{"compound": "K3Ru2O6", "space_group": "R3", "method": "DFT (r2SCAN)", "hole mass (along c) [m_e]": 7.0}
{"compound": "tetragonal Al₄ZnPd₅", "space_group": "P4/mmm", "method": "DFT (r2SCAN)", "field gradient Vzz (Zn) [×10²¹ V/m²]": -0.50, "field gradient's asymmetry (Zn)": 0.00, "quadrupole coupling size (Zn) [MHz]": 1.48, "highest NQR line (Zn) [MHz]": 0.443}
{"compound": "orthorhombic beryllium silicon nitride", "system": "at 300 K", "method": "DFT (r2SCAN)", "cubic forces at classical thermal displacements percent of harmonic": 10, "four phonon percent of heat carrying phonons scattering": 2, "tunnelling percent of conductivity": 0.00}
{"compound": "Th2Co2Au", "space_group": "Cmmm", "method": "DFT (r2SCAN)", "electrons per atom (filled shells, Th 6d)": 3.0, "band centre from the Fermi level (filled shells, Th 6d) [eV]": -2.56, "electrons per atom (filled shells, Th 5f)": 0.6, "band centre from the Fermi level (filled shells, Th 5f) [eV]": -1.63, "electrons per atom (filled shells, Co 3d)": 7.9, "band centre from the Fermi level (filled shells, Co 3d) [eV]": -1.64}
{"compound": "monoclinic Cu₈Ge₃", "space_group": "C2/m", "method": "DFT (r2SCAN)", "remark": "metallic, and in good metals electrons carry most of the heat", "bulk over shear modulus": 3.41, "longitudinal sound speed [km/s]": 4.66, "transverse sound speed [km/s]": 2.14, "mean sound speed [km/s]": 2.41, "Debye temperature [K]": 309, "minimum lattice thermal conductivity [W/(m K)]": 0.92}
{"compound": "Sr3Cu4Ge4", "space_group": "Immm", "method": "DFT (r2SCAN)", "shear modulus [GPa]": 37.1, "Young's modulus [GPa]": 94.0, "Poisson ratio": 0.27, "density [g/cm³]": 5.84, "hydrostatic bulk modulus [GPa]": 67.0, "universal anisotropy index": 0.09}
{"compound": "rhombohedral Ba₆N₂Te₃", "space_group": "R3̄c", "system": "at 300 K", "method": "r2SCAN+rVV10", "lattice thermal conductivity within one 100 nm grain (a) [W/(m K)]": 0.64, "lattice thermal conductivity within one 100 nm grain (b) [W/(m K)]": 0.64, "lattice thermal conductivity within one 100 nm grain (c) [W/(m K)]": 0.97}
{"compound": "hexagonal CrBeSm₃S₇", "space_group": "P6₃", "method": "DFT (r2SCAN)", "mean Bader charge (Sm) [e]": 1.97, "mean Bader charge (Be) [e]": 1.68, "mean Bader charge (Cr) [e]": 1.36, "mean Bader charge (S) [e]": -1.28}
{"compound": "BaMn2F6", "space_group": "P-31m", "method": "hybrid DFT (HSE06)", "calculated band gap [eV]": 4.6}
{"compound": "orthorhombic ScSBr", "space_group": "Pmmn", "method": "r2SCAN+rVV10", "hole density of states mass [m_e]": 0.99, "effective density of valence states at 300 K [per cm³]": 2.5e+19, "distance to the next valence band [eV]": 0.02}
{"compound": "tetragonal dimolybdenum boride", "space_group": "I4/mcm", "method": "DFT (r2SCAN)", "energy of formation [eV/atom]": -0.3, "experiment": "formation enthalpy = -25.5 kcal/mol (298 K)"}
{"compound": "orthorhombic FeV₁₂Ge₃", "space_group": "Pmmm", "method": "DFT (r2SCAN)", "density [g/cm³]": 7.03}
{"compound": "tetragonal Sn₄In₃Mg", "space_group": "P4/mmm", "method": "DFT (r2SCAN)", "colour CIELAB (L*)": 94, "colour CIELAB (a*)": 0.00, "colour CIELAB (b*)": 0.00, "colour CIELAB (C*)": 0.00}
{"compound": "monoclinic lanthanum calcium borate (CaLa₂B₁₀O₁₉)", "space_group": "C2", "method": "DFT (r2SCAN)", "volume [Å³/atom]": 10, "experiment": "volume = 10.33 Å³/atom (diffraction)"}
{"compound": "triclinic Au₃BN₂₀O₅₆", "space_group": "P1̄", "system": "(102̄) facet", "method": "r2SCAN+rVV10", "remark": "perhaps lowered by a distortion", "surface energy [J/m2]": 0.2}
{"compound": "trigonal Bi₂Ba₃TeO₉", "space_group": "P3̄c1", "method": "hybrid DFT (HSE06)", "energy of formation [eV/atom]": -1.9}
{"compound": "monoclinic FeCu₄Ge₂S₇", "space_group": "C2", "method": "DFT (r2SCAN)", "bulk modulus [GPa]": 82}
{"compound": "As2S3", "space_group": "P-1", "system": "+1% biaxial strain in the (001) plane", "method": "HSE06+D3", "calculated smallest direct gap [eV]": 3.081, "energy relative to the unstrained cell [meV/atom]": 0.804, "mean in-plane stress, positive in tension [GPa]": 0.507, "experiment": "unstrained As2S3 (phase not stated): smallest direct gap = 2.9 eV (single crystal, optical absorption and reflectivity)"}
{"compound": "hexagonal SnGa₃In₃", "space_group": "P6₃/m", "method": "DFT (r2SCAN)", "resistivity times mean free path along worst axis [×10⁻¹⁶ Ω m²]": 10.4}
{"compound": "sulvanite-type copper tantalum selenide", "system": "at 600 K", "method": "DFT (r2SCAN)", "frequency below which heat is carried in 100 nm grains (50%) [cm-1]": 36, "frequency below which heat is carried in 100 nm grains (90%) [cm-1]": 67}
{"compound": "orthorhombic Ag₅Co₆Nb", "space_group": "Cmmm", "method": "HISS", "net moment [μB/atom]": 0.8}
{"compound": "amorphous Al37Sn36Zn27 oxide", "method": "r2SCAN with HSE06's shift", "remark": "a learned potential made the glass", "refractive index at 633 nm": 1.893}
{"compound": "cubic NpBa₆O₈", "space_group": "Fm3̄m", "method": "DFT (r2SCAN)", "calculated band gap [eV]": 1.0}
{"compound": "YIr on 4H-SiC(0001̄)", "method": "DFT (r2SCAN)", "interface energy [J/m²]": 1.24}